Calculated properties

formula & space group & case & method & mean atomic volume [A^3/atom] & measured \\
\hline
NiZn$_{2}$Al$_{6}$ & No. 189 & - & DFT (LDA) & 15 & - \\
Hf$_{2}$Ge & No. 140 & +1% axial strain in the [110] direction & DFT (r2SCAN) & 19 & - \\
SnVTe$_{4}$ & No. 12 & - & r²SCAN+rVV10 & 29 & - \\
CrPaF$_{6}$ & No. 139 & - & r²SCAN+U & 20 & - \\
RbUO3Cl & P21/m & +3% uniaxial strain along [100] & DFT (r2SCAN) & 22 & unstrained RbUO3Cl (P21/m): volume = 20.88 Å³/atom (296 K, diffraction) \\
CaMn$_{2}$Co$_{5}$ & No. 63 & - & DFT (r2SCAN) & 15 & - \\
YLuAl2O6 & P-3m1 & - & hybrid DFT (HSE06) & 12 & - \\
Cs$_{2}$OsO$_{2}$F$_{4}$ & No. 12 & - & DFT (PBEsol) & 19 & - \\
CoPO$_{4}$ & No. 33 & - & r²SCAN+U & 16 & - \\
Ti$_{2}$TaLi & No. 123 & - & DFT (PBEsol) & 18 & - \\
Sr$_{2}$AgSn & No. 11 & - & DFT (PBEsol) & 32 & - \\
Ho$_{2}$Zn(SO$_{4}$)$_{2}$(TeO$_{3}$)$_{2}$ & No. 2 & - & DFT (r2SCAN) & 13 & - \\
Cd3Hg5O8 & P1 & at 2 GPa & r²SCAN+D3(BJ) & 14 & - \\
PdAg$_{2}$Cu$_{3}$Sn$_{6}$ & No. 156 & +2% axial strain in the [0001] direction & PET-OMAD-S (machine-learned potential) & 20 & - \\
rock-salt SrO & - & +1.2% biaxial strain parallel to (110) & DFT (r2SCAN) & 18 & unstrained SrO (Fm-3m): volume = 17.01 Å³/atom (diffraction) \\
MgAs$_{2}$O$_{6}$ & No. 162 & -0.8% axial strain in the [11-20] direction & hybrid DFT (HSE06) & 10 & - \\